Simulation summary

Formula & Symmetry & System & lab value & Theory & Remark & Calculated band-gap energy [eV] \\
\hline
β-CdP$_2$ & - & - & band gap 2.02 eV (single crystal, 293 K) & r2SCAN+rVV10 & - & 1.61 \\
Cs$_2$MnF$_4$ & I4/mmm & - & - & rSCAN & - & 2.95 \\
In2BiS & R-3m & - & - & HSE06 & doubtful: it relaxed to a cell whose proportions differ from the given one's by over 8% & 0.00 \\
Cs2MnSn3O8 & R3m & - & - & HSE06 & - & 2.13 \\
K$_2$N$_2$Cl & C2/m & +2.25% uniaxial strain along [100] & - & v2-sregTM & - & 0.00 \\
BaCaBeSb$_2$ & Cmc2$_1$ & at 1.5 GPa & - & PBEsol & - & 0.00 \\
CsLiMn$_2$P$_2$ & P4/nmm & - & - & HSE06+D3 & - & 1.50 \\
NaLi$_2$Zr$_3$Rh$_3$Sn$_3$ & Imm2 & at 12 GPa & - & HISS & - & 2.01 \\
Rb$_3$NaMg$_2$Pb$_2$ & Pm & - & - & HSE06 & - & 0.00 \\
Ag$_2$CdO$_4$ & I4$_1$/amd & - & - & HSE06 & - & 1.98 \\
LiNbO3-type ZnSnO$_3$ & - & - & band gap 3.4 eV & r2SCAN0 & - & 4.52 \\
Y$_2$Zr$_6$SO & Fm$\bar{3}$m & - & - & TM & - & 0.00 \\
MgGa & P$\bar{6}$m2 & - & - & r2SCAN & - & 0.00 \\
Ca$_4$B$_2$O$_6$BrCl & P3m1 & - & - & HSE06 & - & 4.92 \\
C$_6$H$_{12}$S$_2$ & P$\bar{1}$ & - & - & RS-DDH+SOC & - & 5.02 \\
YbSb2O4Cl & P4/mmm & - & - & HSE06 & - & 1.80 \\